Compound; Symmetry; System; Functional; Remark; Result; measured
RbNa6BiO6; R-3m; -; r2SCAN shifted to the HSE06 gap; -; "n(0) 1.80; optical permittivity ε_opt 3.22; refractive index at 589 nm 1.87; Δn (long-wavelength limit) 0.005; Δn(589 nm) 0.010; threshold energy for direct absorption of 1 per micrometer 3.12 eV"; -
iron disilicide (FeSi2); Cmce; -; PET-MAD-S 1.6 (machine-learned potential); -; atomic volume 12.1 Å³ per atom; volume 12.54 Å³/atom (diffraction)
spinel manganese thiochromite; Fd-3m; -; optB88-vdW; -; E_f -0.82 eV per atom; -
Be1 S2 Zn1; Cm; -; r2SCAN shifted to the HSE06 gap; -; "refractive index n along [010] at λ = 589 nm 2.30; n (λ = 589 nm, E at 26° to a) 2.32; 589 nm refractive index for polarization 53° off the c-axis 2.34"; -
chalcopyrite copper aluminum sulfide; -; S 2p3/2 XPS peak; HSE06; -; core-level binding energy referenced to the VBM 161.30 eV; -
beryllium telluride (110) (F-43m) covered by gallium arsenide (110) (F-43m); -; -; r2SCAN+rVV10; -; "work of interfacial separation 1.41 J m-2; minimum distance across the interface d_min 2.22 Å; interface dipole Δ 0.103 eV"; -
ilmenite-type SnTiO3; R-3; -; HSE06; doubtful: it includes the strain energy of another functional's geometry; E_f -2.46 eV per atom; -
SrAgZn2Ga; Imm2; -; PET-OMAD-S (machine-learned potential); -; bulk modulus K 57 GPa; -
vanadium disulfide (VS2); Fd-3m; -; LDA (VWN); -; magnetic moment per atom 0.00 μB per atom; -
O5 W1 Zn2; C2; -; r2SCAN; -; E_f -1.98 eV per atom; -
Ba3 Mo1 O9 Sc2; P-3m1; hole carriers; HSE06 + SOC; -; "maximum power factor per unit relaxation time (PF/τ) at room temperature 26 ×10¹⁰ W/(m K² s); maximum power factor per unit relaxation time (PF/τ) at 600 K 46 ×10¹⁰ W/(m K² s); maximum power factor per unit relaxation time (PF/τ) at 900 K 56 ×10¹⁰ W/(m K² s)"; -
Ca1 Cu1 S2 Sc1 Se1; Cmcm; conduction-band electrons; HSE06 + SOC; -; "Seebeck coefficient S at room temperature and doping concentration 1e+18 cm⁻³ -486 μV K⁻¹; Seebeck coefficient S at room temperature and doping concentration 1e+19 cm⁻³ -291 μV K⁻¹; Seebeck coefficient S at room temperature and doping concentration 1e+20 cm⁻³ -120 μV K⁻¹; Seebeck coefficient S at room temperature and doping concentration 1e+21 cm⁻³ -36 μV K⁻¹"; -